Computed values

[a learned potential, harmonic, on a structure that the potential relaxed and DFT didn't] NaPtP (space group P2_13, No. 198), element: P: MLIP ratio of the top to the bottom of the first phonon gap (1 if gapless) = 1.11, zero-point energy from a machine-learned potential = 34.5 meV per atom, vibrational entropy at 298 K from a machine-learning potential = 104.4 J/(mol K), phosphorus phonon band centre from a machine-learned interatomic potential = 312 cm-1, single-axis rms vibrational amplitude of phosphorus at 298 K with a machine learning interatomic potential = 0.115 Å
[GGA-PBEsol] Y2CdHg (space group P4/mmm): average linear thermal expansion coefficient at room temperature = 13.33 10⁻⁶/K, overall Grueneisen parameter (T = 300 K) = 1.642, molar heat capacity at constant pressure and 300 K = 102.64 J/(mol K), entropy at 298.15 K = 192.44 J/(mol K)
[PET-OMAD-S (machine-learned potential)] stishovite (SiO2): entropy at 298.15 K = 25.815 J/(mol K); vs experiment: standard entropy 24 J/(mol K) (polycrystal, 298.15 K, thermal relaxation calorimetry)
[PET-OMAD-S (machine-learned potential)] rock-salt CaTe: average linear thermal expansion coefficient at room temperature = 13.78 10⁻⁶/K, overall Grueneisen parameter (T = 300 K) = 1.314, molar heat capacity at constant pressure and 300 K = 49.00 J/(mol K), entropy at 298.15 K = 80.82 J/(mol K); vs experiment: standard entropy 80.8 J/(mol K) (B1, 298.15 K)
[PBEsol, quasi-harmonic to first order, at constant pressure, with the electrons' part, if any] RaOs4Sb12 (space group Im-3, No. 204): C_p at room temperature (PBEsol) = 422 J/(mol K)
[PET-OMAD-S (machine-learned potential)] KLaO2 (space group R-3m): minimum optical phonon frequency ω_min at the Γ point (imaginary modes negative) = 106.4 cm-1, average linear thermal expansion coefficient at room temperature = 12.39 10⁻⁶/K, in-plane (⊥ c) coefficient of linear thermal expansion at room temperature = 13.97 10⁻⁶/K, c-axis coefficient of thermal expansion (CTE) at room temperature = 9.230 10⁻⁶/K, overall Grueneisen parameter (T = 300 K) = 1.717, molar heat capacity at constant pressure and 300 K = 93.00 J/(mol K)
[PBEsol, quasi-harmonic to first order, at constant pressure, with the electrons' part, if any] Ca3LuPd4 (space group Im-3m, No. 229): C_p at room temperature (PBEsol) = 200.8 J/(mol K)
[PET-OMAD-S (machine-learned potential)] macedonite (PbTiO3), at a pressure of 5 GPa: minimum optical phonon frequency ω_min at the Γ point (imaginary modes negative) = 62.99 cm-1, average linear thermal expansion coefficient at room temperature = 2.389 10⁻⁶/K, overall Grueneisen parameter (T = 300 K) = 0.331, molar heat capacity at constant pressure and 300 K = 102.25 J/(mol K), entropy at 298.15 K = 125.70 J/(mol K); vs experiment: PbTiO3 (P4mm) at ambient pressure: linear thermal expansion coefficient -3.5 10⁻⁶/K (298 K), standard entropy 112 J/(mol K) (298 K); PbTiO3 (macedonite, P4mm) at ambient pressure: heat capacity 104.4 J/(mol K) (298.15 K)
[PBEsol, harmonic, at constant volume] CsCl-type CaPd (space group Pm-3m, No. 221): isochoric heat capacity at T = 298 K from harmonic lattice dynamics (DFT-PBEsol) = 48.2 J/(mol K)
[r2SCAN, harmonic] YZrO2N (space group P6_3cm, No. 185): ratio of the frequencies just above and just below the lowest phonon gap in r2SCAN (1 for a gapless spectrum) = 1.03, zero-point energy (r2SCAN) = 64.7 meV per atom, lattice vibrational entropy (r2SCAN, T = 298 K) = 94.0 J/(mol K)
[a learned potential, harmonic, at constant volume, on a structure that the potential relaxed and DFT didn't] Ca5MgP4 (space group P2_1/m, No. 11): MLIP harmonic C_V(298 K) = 228 J/(mol K)
[PET-MAD, harmonic (on a structure that the potential relaxed and DFT didn't)] (CNCl)(CCl4) (space group P3m1, No. 156): MLIP ratio of the top to the bottom of the first phonon gap (1 if gapless) = 1.96, zero-point energy from a machine-learned potential = 64.5 meV per atom, vibrational entropy at 298 K from a machine-learning potential = 290.4 J/(mol K), MLIP harmonic C_V(298 K) = 157.6 J/(mol K)
[GGA-PBEsol] Ga2PAs (space group P3m1, No. 156): entropy at 298.15 K = 119.40 J/(mol K)
[GGA-PBEsol] BeZnS2 (space group R3m): minimum optical phonon frequency ω_min at the Γ point (imaginary modes negative) = 111.1 cm-1, average linear thermal expansion coefficient at room temperature = 6.894 10⁻⁶/K, in-plane (⊥ c) coefficient of linear thermal expansion at room temperature = 7.393 10⁻⁶/K, c-axis coefficient of thermal expansion (CTE) at room temperature = 5.896 10⁻⁶/K, overall Grueneisen parameter (T = 300 K) = 0.863, molar heat capacity at constant pressure and 300 K = 82.88 J/(mol K)
[a learned potential, harmonic, on a structure that the potential relaxed and DFT didn't] ZnAl3ZrN5 (space group R3m): MLIP ratio of the top to the bottom of the first phonon gap (1 if gapless) = 1, zero-point energy from a machine-learned potential = 84.8 meV per atom, vibrational entropy at 298 K from a machine-learning potential = 136 J/(mol K)
[GGA-PBEsol] Ca3PbSe4 (space group Pm-3m, No. 221): average linear thermal expansion coefficient at room temperature = 14.82 10⁻⁶/K, overall Grueneisen parameter (T = 300 K) = 1.562, molar heat capacity at constant pressure and 300 K = 196.40 J/(mol K), entropy at 298.15 K = 311.84 J/(mol K), extraordinary minus ordinary refractive index = 0.000